1. SnSb₃ (Pmm2, #25), 121Sb Mössbauer spectrum: r2SCAN+rVV10 average Mössbauer isomer shift (IS) referenced to InSb -2.09 mm/s
2. Ni₃Cr₂O₆ (C2/m, #12): r2SCAN+U cell volume per atom 10 Å³/atom
3. a-Pr₀.₆Zr₀.₄O₁.₀₃N₀.₄₄ gate dielectric on 4H-SiC: r2SCAN with hybrid band edges (remark: a learned potential made the glass; this method failed a lab check: barrier for electrons; 4f levels left out) conduction band offset (CBO, the insulator minus the semiconductor) -0.152 eV
4. Pnma NiSi(001) on Cmcm Ca3VN3(100): r2SCAN+rVV10 (remark: this method failed a lab check: work of separation) interfacial work of separation 1.55 J m⁻²
5. delafossite ScCuO2 (R-3m): DFT-r2SCAN cell volume per atom 13 Å³/atom [observed: volume 12.75 Å³/atom (diffraction)]
6. In(SeO₃)(OH) (P1̄, #2), Mg on the In site (Mg_In), Wyck. 2i, x/a = 0.31, y/b = 0.69, z/c = 0.49: r2SCAN with HSE06 band edges (remark: further charges may be stable) zero-phonon line for electron capture in charge state 0 3.47 eV, Franck–Condon relaxation energy on electron trapping by the 0 charge state 1.26 eV, mean phonon energy of the q → q − 1 electron-capture transition with q = 0 94 meV, classical barrier for nonradiative electron capture in the 0 charge state 0.96 eV, emission peak energy for radiative electron capture in charge state 0 2.20 eV, full width at half maximum of the emission band at 300 K for electron capture at charge 0 0.83 eV
7. Cd4Te3Se (P-43m): r2SCAN and r2SCAN+rVV10 static ε_r 10
8. Nb₂TaMo (C2/m, #12): DFT-HSE06 (remark: without LO-TO splitting) top zone-centre optical mode 217 cm-1
9. CuMgVO4 (Cmcm), Fe on Mg's site, in the growth that favours it most: r2SCAN with HSE06 band edges formation energy at the VBM for charge state -1 2.90 eV
10. Tl₂S₃ (Cmc2₁, #36): r2SCAN+rVV10 shifted to the HSE06 gap calculated optical absorption onset relative to E_g 0.37 eV, energy at which direct absorption first reaches 10 per micrometre 2.48 eV, coefficient of direct absorption for 589 nm light 5.2 per μm, maximum theoretical PV efficiency for a 0.5-micrometer-thick absorber (direct absorption only) 21.7 %
11. Au₃InBi (P3m1, #156): PET-OMat-S (machine-learned potential) cell volume per atom 24 Å³/atom
12. amorphous Hf₂₇.₃Mg₆.₈La₁.₈O₆₄.₁: r2SCAN+rVV10 (remark: a learned potential made the glass) Cahill-Pohl minimum thermal conductivity at 300 K 0.92 W/(m K), high-T Cahill-Watson-Pohl minimum thermal conductivity 1.0 W/(m K), longitudinal sound velocity 4.74 km s⁻¹, transverse speed of sound 2.51 km s⁻¹
13. SiO₂(amorphous)/HfO₂(largely crystalline) with a layer of GeO_x containing 3.6×10¹⁴ cations/cm²: r2SCAN with HSE06's opening (remark: a learned potential made the glass; this method failed its lab check) calculated slab E_g 4.821 eV
14. Sc₂LiAgTe₄ (Ima2, #46): r2SCAN-L (remark: doubtful: it includes the strain energy of another functional's geometry) enthalpy of formation -1.1 eV/atom
15. CoGeTeO₆ (P3̄1c, #163), at a temperature of 600 K: r2SCAN+U lattice thermal conductivity along the a axis within a single 100 nm grain 5.1 W/(m K), b-axis κ_ph within one 100 nm crystallite 5.1 W/(m K), κ_L along c in a single 100 nm grain 3.3 W/(m K)
16. YZrBi (P4/nmm, #129): r2SCAN+rVV10 single-crystal elastic constant C11 111 GPa, single-crystal elastic constant C12 75.3 GPa, single-crystal elastic constant C13 54.9 GPa, single-crystal elastic constant C33 132 GPa, single-crystal elastic constant C44 41.1 GPa, single-crystal elastic constant C66 74.4 GPa
17. KPuP₂S₇ (P2₁/c, #14): DFT-r2SCAN (remark: without LO-TO splitting) top zone-centre optical mode 621 cm-1
18. In₃GaAs₃Sb (Pm, #6), uniaxial strain ε = -1.5% along [001]: SOGGA11 (remark: without LO-TO splitting) top zone-centre optical mode 243 cm-1
19. Cs₂O₈IBr (I4̄m2, #119), (001) biaxial strain, ε = +1.5%: DFT-r2SCAN lowest q = 0 optical phonon frequency ν_opt (minus sign if imaginary) -40.40 cm-1, average high-frequency dielectric constant 2.424, directionally averaged long-wavelength refractive index 1.557, n_e − n_o -0.003
20. ZrIrCu₄ (F4̄3m, #216): DFT-r2SCAN position of the reflectivity dip 690 nm, reflectance R(λ_dip) 46 %
21. MgNb₂Co₂ (P4/mbm, #127): DFT-r2SCAN interband ε_2 averaged over 800–2500 nm 39
22. Ca2ZrTiAs4 (P2/m): DFT-r2SCAN average Ca Bader charge 1.40 e, average Zr Bader charge 1.82 e, average Ti Bader charge 1.59 e, average As Bader charge -1.55 e
23. SrNi₄Au₈ (I4/mmm, #139): DFT-r2SCAN magnitude of m_s(Ni) with SOC 0.69 μ_B
24. orthorhombic MgGeN2 (Pna21): DFT-r2SCAN effective mass of electrons along the crystallographic a axis 0.26 m_e, electron m* (∥ c) 0.26 m_e, m_e* along b 0.28 m_e
25. Cr₃MnAs₄ (P2/m, #10): DFT-r2SCAN average Cr Bader charge 1.00 e, average Mn Bader charge 0.95 e, average As Bader charge -0.99 e
26. ScRuSn4 (I4/mcm), 99Ru Mössbauer spectrum: DFT-r2SCAN Ru isomer shift relative to Ru metal -0.59 mm/s, Ru Mössbauer quadrupole coupling constant e²qQ -0.13 mm/s, electric field gradient V_zz at Ru -1.63 ×10²¹ V/m², η_Q(Ru) 0.00
27. D019 MgCd3 (P63/mmc): DFT-r2SCAN real part ε_1 of the complex permittivity for 633 nm light -36, imaginary relative permittivity (2nk) at 633 nm 21
28. CsSrCl₃ (P4/mbm, #127): HSEsol calculated energy gap 6.5 eV
29. Cu₂MgO₄ (I4₁/a, #88): r2SCAN+SOC (remark: The undoped crystal's own electrons and holes change the coefficient by 10 μV/K or more up to 10¹⁸ per cm³ at 600 K and up to 10¹⁹ at 900 K, and the second set's often at heavier doping and lower temperature too. Those values, of which some even have their sign reversed, hang on the gap, and on giving electrons and holes the same relaxation time. r2SCAN usually makes a gap too narrow; The holes are so heavy that they may hop rather than move in bands, which the calculation assumes) carrier concentration n = p in the undoped material at 600 K 1.1e+17 per cm³, carrier concentration n = p in the undoped material at 900 K 3.7e+18 per cm³
30. Na₃VO₄ (P4̄3m, #215): LDA+U (remark: without LO-TO splitting) top zone-centre optical mode 833 cm-1
31. Sc3IrGa3Sn2 (P-62m): DFT-r2SCAN absorption cross section per particle volume (C_abs/V) for a small sphere immersed in water, 400 to 700 nm 9.0 μm²/μm³, absorption cross section per particle volume (C_abs/V) for a small sphere immersed in water, 700 to 1350 nm 3.1 μm²/μm³
32. Au₄GaSnSb₂ (I4/mmm, #139): DFT-r2SCAN electric field gradient V_zz at Ga -1.70 ×10²¹ V/m², η_Q(Ga) 0.00, absolute value of the nuclear quadrupole coupling constant of gallium 7.03 MHz, highest pure quadrupole resonance frequency of gallium 3.52 MHz, electric field gradient V_zz at Sn 17.2 ×10²¹ V/m², η_Q(Sn) 0.00